CaPb3I2Br6 [C2/m]; r2SCAN+rVV10; volume: 37.3 Å³/atom
ClF5Rb2Re [I4mm, No. 107]; r²SCAN; volume: 20.0 Å³/atom
Ba3In2O9Pa [P-3m1, No. 164]; r²SCAN; volume: 15.7 Å³/atom
O8SiSn6 [F-43m, No. 216], at a pressure of 10 GPa; HSE; volume: 15.9 Å³/atom; vs expt.: O8SiSn6 (P63mc) at ambient pressure: volume = 18.77 Å³/atom (diffraction)
Cd3CsNaO4 [Cm, No. 8]; r²SCAN; volume: 17.5 Å³/atom
BN4PSi [R3, No. 146], (10-10) biaxial strain, ε = +4.5%; optPBE-vdW; volume: 12.8 Å³/atom
CsPo [Pbam, No. 55], (001) biaxial strain, ε = +3%; r²SCAN; volume: 50.6 Å³/atom
Ba2InPSb [P21/m, No. 11], at a pressure of 0.5 GPa; SevenNet-l3i5 (machine-learned potential); volume: 36.2 Å³/atom